Simulation summary

crystal	symmetry	system	functional	result	lab value
BaSb2O6	P-31m	Mo on Sb's site	r²SCAN with HSE06 band edges	(1+/0) CTL above the VBM 3.05 eV; (1+/0) CTL below the CBM 1.78 eV	-
SnPdTi₂	#139	-	r2SCAN	real part of the dielectric function at 633 nm 0.45; ε_2 at 633 nm 17	-
Sn2SiF8	C2/m	electrons	HSE06 + SOC	peak τ-scaled power factor σS²/τ at 300 K 20 ×10¹⁰ W/(m K² s); peak τ-scaled power factor σS²/τ at 600 K 33 ×10¹⁰ W/(m K² s); peak τ-scaled power factor σS²/τ at 900 K 41 ×10¹⁰ W/(m K² s)	-
K₃GdB₆H₂₄	#14	-	HSE06	calculated energy band gap 6.25 eV	-
(011) AlMo₂W surface	#40	outermost layer half a plane of Mo, subsurface Mo₂Al	r2SCAN	electron work function 4.21 eV	-
ordered Al₁.₅Ga₀.₅CO	#42	+1.6% [010] uniaxial strain, lateral dimensions fixed	HSE06	calculated energy band gap 1.93 eV	-
SnAgCa₂	#225	-	r2SCAN	abs. cross section per particle volume (small sphere in water, 400–700 nm) 20 μm²/μm³; abs. cross section per particle volume (small sphere in water, 700–1350 nm) 7.0 μm²/μm³	-
Al₄C₃(0001)/SrAgP(0001)	-	-	r²SCAN+rVV10	ideal work of separation 0.54 J m⁻²; smallest cross-interface atomic separation 2.89 angstrom; dipole-induced potential shift at the interface 0.70 eV	-
KZnSb	P-6m2	-	r²SCAN+rVV10	energy offset between the first and second valence bands 0.00 eV	-
SiN2	Pa-3	-	r2SCAN	a-axis lattice constant 4.441 angstrom; ρ 4.255 g/cm3; mean nearest-neighbour (NN) spacing 1.614 angstrom	a = 4.437 Å
Au₇Ag₂Pd₂	#71	-	r2SCAN	V_zz(Pd) 1.80 ×10²¹ V/m²; asymmetry parameter of the electric field gradient at Pd 0.38; modulus of the palladium nuclear quadrupole coupling e²Qq/h 28.8 MHz; highest-frequency Pd NQR line 8.42 MHz; V_zz(Ag) 1.86 ×10²¹ V/m²	-
TlPaSiO5	C2/c	-	r2SCAN	conduction-band effective mass 41.00 m_e	-
Zn₆IrMg₂	#136	-	r2SCAN	calculated energy band gap 0.00 eV	-
PdMgAg₂F₆	#12	-	r2SCAN	V_zz(Ag) -6.29 ×10²¹ V/m²; asymmetry parameter of the electric field gradient at Ag 0.66; V_zz(Mg) -1.83 ×10²¹ V/m²; asymmetry parameter of the electric field gradient at Mg 0.05; modulus of the magnesium nuclear quadrupole coupling e²Qq/h 8.82 MHz; highest-frequency Mg NQR line 2.65 MHz	-
Mg2Cd2Se3S	P1	-	PET-MAD-S 1.6 (machine-learned potential)	polycrystalline transverse sound velocity 1.971 km s⁻¹; Debye temperature Θ_D from the average sound velocity 222.5 K	-
(0001) RuFe₂Sr₃O₉ surface	#164	outermost layer SrO₃, subsurface Ru	r2SCAN	electron work function 4.30 eV	-